{"compound": "Sr2Ag3Ga", "space_group": "Pmm2, No. 25", "method": "r²SCAN", "elastic stiffness constant C11 [GPa]": 39.2, "elastic stiffness constant C12 [GPa]": 30.4, "elastic stiffness constant C13 [GPa]": 30.3, "elastic stiffness constant C22 [GPa]": 78.1, "elastic stiffness constant C23 [GPa]": 50.3, "elastic stiffness constant C33 [GPa]": 76.2}
{"compound": "CsHoCdTe3", "space_group": "Cmcm, No. 63", "method": "r²SCAN+rVV10 shifted to the HSE06 gap", "remark": "4f levels left out", "calculated absorption onset relative to the band gap [eV]": 0.15, "direct-transition absorption onset at α = 10 × 10⁴ cm⁻¹ [eV]": 2.96, "direct-transition absorption coefficient α(589 nm) [per μm]": 0.00, "ideal PCE at 0.5 μm absorber thickness (direct transitions only) [%]": 13.6}
{"compound": "Mg6RhPt2", "space_group": "P-3m1, No. 164", "method": "r²SCAN", "volume-specific absorption cross-section σ_abs/V of a small sphere in H₂O (400–700 nm) [μm²/μm³]": 22, "volume-specific absorption cross-section σ_abs/V of a small sphere in H₂O (700–1350 nm) [μm²/μm³]": 4.6}
{"compound": "AuCu2Zn", "space_group": "I-4m2", "method": "GGA-PBEsol", "lowest zone-center optical phonon frequency (negative if imaginary) [1/cm]": 97.37, "phonon-induced electrical resistivity parallel to the basal plane at 300 K [uOhm cm]": 4.403, "e-ph resistivity at 300 K (I ∥ c) [uOhm cm]": 3.662, "λ": 0.248, "electron mean free path λ (300 K) [nm]": 19.52}
{"compound": "CoGaAl2", "space_group": "Cmcm, No. 63", "system": "(110) slab", "method": "r²SCAN", "surface energy [J/m²]": 1.4}
{"compound": "SrCaTe2", "space_group": "R-3m, No. 166", "system": "at 300 kelvin", "method": "r²SCAN+rVV10", "a-axis phonon thermal conductivity κph [W/m-K]": 6.6, "lattice thermal conductivity along the b axis [W/m-K]": 6.6, "lattice part of the thermal conductivity along c [W/m-K]": 7.1}
{"compound": "Zn3Ta2O8", "space_group": "C2/c, No. 15", "system": "chromium dopant on a tantalum site, 1 out of 4", "method": "r²SCAN", "calculated widest DOS gap near the Fermi level EF [eV]": 0.872, "calculated occupied-unoccupied gap [eV]": 0.872, "measured": "undoped Zn3Ta2O8 (C2/c): band gap 4.5 eV (powder, UV-Vis diffuse reflectance)"}
{"compound": "BaYCuTe2Se", "space_group": "Cmcm, No. 63", "method": "r²SCAN+rVV10", "K0 [GPa]": 48}
{"compound": "W2MoS6", "space_group": "P3m1, No. 156", "method": "r²SCAN+rVV10 and r²SCAN", "hole Fröhlich coupling constant": 0.006, "Eb (hole polaron) [meV]": 0.27, "polaron effective mass mp* (holes) [m_0]": 0.81}
{"compound": "ZnGaAlS2O2", "space_group": "C2, No. 5", "system": "+1% (001) biaxial strain", "method": "HSE", "lowest zone-center optical phonon frequency (negative if imaginary) [1/cm]": 107.2}
{"compound": "CaYAu3", "space_group": "Cmcm, No. 63", "method": "r²SCAN", "hyperbolic window width [eV]": 0.00, "interband ε2 averaged over 800–2500 nm": 34}
{"compound": "potassium hexafluorophosphate", "space_group": "R-3, No. 148", "system": "oxygen dopant on a fluorine site, x_O = 16.7%", "method": "r²SCAN", "a-axis lattice constant [Å]": 7.183, "c-axis length [Å]": 7.096, "⟨dNN⟩ at the dopant site [Å]": 1.657, "relative variation of the volume per atom [%]": 1.807}
{"compound": "SrCu5In2", "space_group": "Immm, No. 71", "method": "r²SCAN", "unscreened free-carrier plasma energy ħω_p [eV]": 5.70, "minimum Drude plasma frequency over polarization directions [eV]": 5.33, "energy of the lowest-lying plasmon [eV]": 11.13, "plasmonic quality factor −ε1/ε2 at 633 nm": 1.6, "solar absorptance of an opaque sample [%]": 25, "luminous transmittance of a 10 nm thick film [%]": 39}
{"compound": "Fe4Te3Se", "space_group": "P1, No. 1", "method": "r²SCAN+rVV10", "electric field gradient (EFG) Vzz at selenium nuclei [×10²¹ V/m²]": -2.33, "Se-site field-gradient asymmetry parameter": 0.63}
{"compound": "C6H11NO2", "space_group": "P-1", "system": "+1% uniaxial strain along [010]", "method": "rVV10", "remark": "doubtful: a label or description may not fit the structure that was computed", "mh* (harmonic average over directions) [m_0]": 7.773, "uniaxial stress (tension positive) [GPa]": 0.119}
{"compound": "K4(H3AsO4)(HSO4)2(SO4)", "space_group": "P-1", "method": "r²SCAN", "mean Bader basin volume V_Bader of K [Å3]": 19.8, "mean Bader basin volume V_Bader of H [Å3]": 1.3, "mean Bader basin volume V_Bader of As [Å3]": 8.0, "mean Bader basin volume V_Bader of S [Å3]": 3.6, "mean Bader basin volume V_Bader of O [Å3]": 17.8}
{"compound": "lead zirconate", "space_group": "Amm2, No. 38", "system": "ε_[001] = -1.5%, uniaxial", "method": "r²SCAN+SOC", "electron band mass [m_0]": 0.38}
{"compound": "PmAlH6", "space_group": "R-3m, No. 166", "method": "r²SCAN", "electron band mass [m_0]": 0.31}
{"compound": "K2AgNbS4", "space_group": "Fddd, No. 70", "system": "electron transport", "method": "HSE06 with spin–orbit coupling", "thermopower at 900 K for a doping level of 1e+18 cm⁻³ [μV K⁻¹]": -776, "thermopower at 900 K for a doping level of 1e+19 cm⁻³ [μV K⁻¹]": -578, "thermopower at 900 K for a doping level of 1e+20 cm⁻³ [μV K⁻¹]": -379, "thermopower at 900 K for a doping level of 1e+21 cm⁻³ [μV K⁻¹]": -180}
{"compound": "Zr-Si-O-N glass (cation ratio Zr:Si = 54:46, N/(N+O) = 0.13)", "method": "r²SCAN+rVV10", "remark": "a learned potential made the glass", "dens. [g cm⁻³]": 4.129, "tensile modulus [GPa]": 106.030, "average coordination number of the cations": 5.108, "bond length averaged over all bonds [Å]": 1.955, "per-atom formation energy [eV per atom]": -3.029}
{"compound": "Ba2NdRuO6", "space_group": "C2/m, No. 12", "method": "r²SCAN", "E_f [eV per atom]": -2.6}
{"compound": "W2MoTe6", "space_group": "P3m1, No. 156", "method": "r²SCAN shifted to the HSE06 gap with spin–orbit coupling", "refractive index n (λ → ∞)": 3.74, "clamped-ion dielectric permittivity ε(∞)": 14.0, "n(589 nm)": 4.38, "long-wavelength Δn": 0.844, "birefringence at 589 nm": 1.005, "direct-transition absorption onset at α = 1 × 10⁴ cm⁻¹ [eV]": 1.18}
{"compound": "barium indium niobate", "space_group": "Fm-3m, No. 225", "method": "GW (G0W0 from r²SCAN)", "calculated bandgap energy [eV]": 5.5}
{"compound": "NiCu5", "space_group": "Cm, No. 8", "method": "r²SCAN", "E_f [eV per atom]": 0.0}